DFT results

Calculations on PtAl4 (space group #166) (in the NiAl4 lattice) with EAM (force field) (remark: without LO-TO splitting) yield a highest phonon wavenumber at q = 0 (without LO–TO splitting) of 315 cm^-1.
Calculations on Hf4N (space group #65) with HSE (remark: without LO-TO splitting) yield a highest phonon wavenumber at q = 0 (without LO–TO splitting) of 543 cm^-1.
Calculations on Ni2CuIn4 (space group #139) with GGA-PBEsol (remark: without LO-TO splitting) yield a highest phonon wavenumber at q = 0 (without LO–TO splitting) of 210 cm^-1.
With GGA-PBEsol, we obtain for HfRuTiSi2 (space group #119) (in the HfRuNiSi2 lattice) (remark: without LO-TO splitting) a highest phonon wavenumber at q = 0 (without LO–TO splitting) of 660 cm^-1.
Calculations on Ta3MoSi2 (space group #65) with GGA-PBEsol (remark: without LO-TO splitting) yield a highest phonon wavenumber at q = 0 (without LO–TO splitting) of 352 cm^-1.
Calculations on CaRuFeGe2 (space group #119) with PET-OMat-S (machine-learned potential) (remark: without LO-TO splitting) yield a highest phonon wavenumber at q = 0 (without LO–TO splitting) of 275 cm^-1.
With rev-vdW-DF2, we obtain for B4NP2As (space group Pmm2) (remark: without LO-TO splitting) a highest phonon wavenumber at q = 0 (without LO–TO splitting) of 1143 cm^-1.
With GGA-PBEsol, we obtain for TiGe2O6 (space group P-31m) (on the lattice of ZrGe2O6) (remark: without LO-TO splitting) a highest phonon wavenumber at q = 0 (without LO–TO splitting) of 647 cm^-1.
With r²SCAN, we obtain for Ba4Y3LuO10 (space group #8) (remark: without LO-TO splitting) a highest phonon wavenumber at q = 0 (without LO–TO splitting) of 648 cm^-1.
With GGA-PBEsol, we obtain for Cd7S5Te2 (space group #160) (remark: without LO-TO splitting) a highest phonon wavenumber at q = 0 (without LO–TO splitting) of 288 cm^-1.
With rVV10, we obtain for VZr2S3Se3 (space group #156) (remark: without LO-TO splitting) a highest phonon wavenumber at q = 0 (without LO–TO splitting) of 336 cm^-1.
Calculations on TaCr2Mn (space group #216) with HSE (remark: without LO-TO splitting) yield a highest phonon wavenumber at q = 0 (without LO–TO splitting) of 311 cm^-1.
Calculations on Sc2YAlO6 (space group R-3) with SevenNet-0 (machine-learned potential) (remark: without LO-TO splitting) yield a highest phonon wavenumber at q = 0 (without LO–TO splitting) of 636 cm^-1.
Calculations on In4Al3P2Sb5 (space group #160) (in the In4Al3As2Sb5 lattice) with r²SCAN (remark: without LO-TO splitting) yield a highest phonon wavenumber at q = 0 (without LO–TO splitting) of 406 cm^-1.
Calculations on TiTaRuAl (space group #47) with PET-MAD-S 1.6 (machine-learned potential) (remark: doubtful: it relaxed to a cell whose proportions differ from the given one's by over 8%; without LO-TO splitting) yield a highest phonon wavenumber at q = 0 (without LO–TO splitting) of 381 cm^-1.
Calculations on CaMo2O4 (space group #62) with r2SCAN+U (remark: without LO-TO splitting) yield a highest phonon wavenumber at q = 0 (without LO–TO splitting) of 706 cm^-1.
With PBEsol+U, we obtain for pyrophanite (MnTiO3) (space group R-3) (remark: without LO-TO splitting) a highest phonon wavenumber at q = 0 (without LO–TO splitting) of 669 cm^-1. Experimentally, MnTiO3 (R-3) has a highest zone-centre phonon of 684 cm⁻¹ (ilmenite, ceramic, 300 K, Raman spectroscopy).
With MACE-MPA-0 (machine-learned potential), we obtain for Pt4Ni6LiAu (space group #139) (in the Pt4Pd6LiAu lattice) (remark: without LO-TO splitting) a highest phonon wavenumber at q = 0 (without LO–TO splitting) of 286 cm^-1.
With r²SCAN, we obtain for BaMg2Cu2 (space group I4/mmm) (+0.75% uniaxial strain along [001]) (remark: without LO-TO splitting) a highest phonon wavenumber at q = 0 (without LO–TO splitting) of 246 cm^-1.
With r2SCAN+U+rVV10, we obtain for Cs4FeO3 (space group #2) (remark: without LO-TO splitting) a highest phonon wavenumber at q = 0 (without LO–TO splitting) of 561 cm^-1.
Calculations on Nd4FeOS6 (space group #186) with r²SCAN (remark: without LO-TO splitting) yield a highest phonon wavenumber at q = 0 (without LO–TO splitting) of 417 cm^-1.
Calculations on GaAl2PAs2 (space group #119) with DFT-LDA (remark: without LO-TO splitting) yield a highest phonon wavenumber at q = 0 (without LO–TO splitting) of 420 cm^-1.
Calculations on MAB phase Mn2AlB2 (space group #65) with r²SCAN (remark: without LO-TO splitting) yield a highest phonon wavenumber at q = 0 (without LO–TO splitting) of 867 cm^-1.
With r²SCAN, we obtain for Ca3N2 (space group #12) (remark: without LO-TO splitting) a highest phonon wavenumber at q = 0 (without LO–TO splitting) of 542 cm^-1.